First-principles data

ordered ZrTa1.5Nb0.5N (P4mm), under biaxial strain of +1.6% in the (001) plane by r2SCAN meta-GGA => electronic DOS in a window of about ±0.2 eV centered on the Fermi energy 0.607 states/eV per atom, E_strain 7.053 meV/atom, ⟨σ∥⟩ (tension positive) 4.607 GPa
LaRh5Sb2 (Immm) by r2SCAN meta-GGA => stiffness coefficient c44 38.4 GPa, stiffness coefficient c55 85.7 GPa, stiffness coefficient c66 41.6 GPa
ZnCd3As4P4 (P1) by PET-MAD-S 1.6 (machine-learned potential) => transverse acoustic velocity vT in polycrystalline form 2.189 km s⁻¹, ΘD (elastic) 254.9 K
glassy Te0.53Ge0.47 by r2SCAN with HSE06's shift (remark: a learned potential made the glass) => index of refraction (n) for 1550 nm light 4.658
Sc5GaTe4 (I4/m) by r2SCAN+rVV10 => atomic volume 25 Å³ per atom
ordered Hf0.5Zr0.5Ga (I-4m2) by PET-MAD-S 1.6 (machine-learned potential) => atomic volume 19 Å³ per atom
double perovskite Sr2AlNbO6, under biaxial strain of +3% in the (111) plane by LC-ωPBE => theoretical minimum direct energy gap 9.808 eV
Y2PdO4 (Pbca), 600 K by r2SCAN meta-GGA => phonon thermal conductivity (κph) 4.1 W/(m K), isotopically pure lattice thermal conductivity 4.2 W/(m K), lattice thermal conductivity κL for 100 nm grains 3.6 W/(m K), lattice thermal diffusivity (D_lat) 1.4 mm²/s, isochoric heat capacity Cv 2.97 MJ/(m³ K), heat-capacity-weighted relative anharmonic linewidth (% of phonon frequency) 4.3
La3CoAg (C2/m) by r2SCAN meta-GGA => electron occupation of the 5d subshell per lanthanum atom 2.3, occupied La 5d band center relative to the Fermi level -1.52 eV, electron occupation of the 4f subshell per lanthanum atom 0.2, occupied La 4f band center relative to the Fermi level -1.30 eV, electron occupation of the 3d subshell per cobalt atom 7.9, occupied Co 3d band center relative to the Fermi level -1.71 eV
TaNb2SiC4 (P3m1), ordered, space group P3m1, 10% unlike pairs by SevenNet-l3i5 (machine-learned potential) => heat of formation 0.0 eV per atom
KZn4(BO3)3 (P2/c) by BLYP => atomic volume 14 Å³ per atom [observed: volume = 12.70 Å³/atom (diffraction)]
CsSbClF3 (I-42m) by r2SCAN meta-GGA => stiffness coefficient c11 32.2 GPa, stiffness coefficient c12 5.3 GPa, stiffness coefficient c13 11.1 GPa, stiffness coefficient c33 21.6 GPa, stiffness coefficient c44 7.3 GPa, stiffness coefficient c66 6.3 GPa
wolframite-type InTaO4 by r2SCANh => theoretical direct band gap 5.37 eV, crystal density 8.30 g/cm³
Ti6PdIn (Pm-3) by r2SCAN meta-GGA => net magnetic moment μ 0.0 μB per atom
NbMn2B4 (Immm) by r2SCAN + SOC => MCA constant 0.66 MJ/m³, magnetocrystalline anisotropy energy 0.13 meV per magnetic atom, μ₀H_a 1.9 T, magnetic hardness parameter 1.05, theoretical limit of the magnetic energy product (BH)_max 151 kJ/m³, spin contribution to the magnetization 0.87 T
Sc5PdIn4 (P4/mmm) by r2SCAN meta-GGA => real part of the dielectric function at 633 nm 2.8, Im(ε) at 633 nm 15
monazite-type SrSeO4 by DFT (PBEsol) => heat of formation -1.8 eV per atom [observed: formation enthalpy = -1143 kJ/mol (298 K)]
Rb2PaNpSe4 (P2/m) by r2SCAN+rVV10 => atomic volume 31 Å³ per atom
MgWO4(22-1) (P2/c), 0.5 O (out of MgWO4) termination above MgWO3.5 (out of MgWO4) and MgWO4 by r2SCAN meta-GGA => change in distance of the outermost O atoms from the slab midplane on relaxation 0.34 Å
ordered Mg0.5Zn0.5S (I-42d), 600 K by r2SCAN meta-GGA => phonon thermal conductivity (κph) 6.6 W/(m K), isotopically pure lattice thermal conductivity 6.7 W/(m K), lattice thermal conductivity κL for 100 nm grains 3.6 W/(m K), lattice thermal diffusivity (D_lat) 3.5 mm²/s, isochoric heat capacity Cv 1.90 MJ/(m³ K), heat-capacity-weighted relative anharmonic linewidth (% of phonon frequency) 2.5
Sr2PtCu2 (Immm) by r2SCAN meta-GGA => principal component of the electric field gradient at the strontium site -4.13 ×10²¹ V/m², EFG asymmetry (Sr) 0.03, Sr quadrupolar coupling magnitude 30.4 MHz, highest ν_NQR(Sr) 5.07 MHz, principal component of the electric field gradient at the copper site 7.13 ×10²¹ V/m², EFG asymmetry (Cu) 0.12
Nb2Fe3Pt (P6_3/mmc) by r2SCAN meta-GGA => Nb 4d projected DOS at the Fermi level (states/eV per Nb atom) 1.57, Fe 3d projected DOS at the Fermi level (states/eV per Fe atom) 0.79, Pt 5d projected DOS at the Fermi level (states/eV per Pt atom) 0.51
Ac2Fe3CoSi4 (P-4m2) by r2SCAN meta-GGA => ⟨V_Bader⟩(Ac) 23.7 Å3, ⟨V_Bader⟩(Fe) 14.1 Å3, ⟨V_Bader⟩(Co) 14.7 Å3, ⟨V_Bader⟩(Si) 19.2 Å3
FePS3 (P-1) by r2SCAN + SOC => local orbital moment on Fe with [−0.09 −0.28 1] as the spin quantisation axis 0.055 Bohr magnetons, local orbital moment on Fe with [1 −0.96 0.08] as the spin quantisation axis 0.048 Bohr magnetons